DFT (PBEsol) run on delafossite CuYO2 (R-3m) finished: cell volume per atom = 15.1 Å3/atom
r2SCAN meta-GGA run on Cs3AlO3 (P21/c) finished: cell volume per atom = 23.1 Å3/atom
r2SCAN meta-GGA run on KSn (C2/c) finished: cell volume per atom = 39.8 Å3/atom [experiment: KSn (I41/acd): volume 37.93 Å³/atom (295 K, diffraction)]
r2SCAN+D4 run on CdUO4 (R-3m) finished: cell volume per atom = 12.5 Å3/atom [experiment: CdUO4 (Cmmm): volume 14.09 Å³/atom (diffraction)]
r2SCAN+U run on KPtCrF6 (F-43m) finished: cell volume per atom = 15.4 Å3/atom
r2SCAN+rVV10 run on NbTeI (Cm) finished: cell volume per atom = 29.6 Å3/atom
DFT (PBE) run on zinc-blende AlAs (F-43m), (111)-plane biaxial strain: -2% finished: cell volume per atom = 22.9 Å3/atom [experiment: unstrained AlAs (F-43m): volume 22.67 Å³/atom (diffraction)]
r2SCAN meta-GGA run on Ra3Sm4O9 (R32) finished: cell volume per atom = 18.8 Å3/atom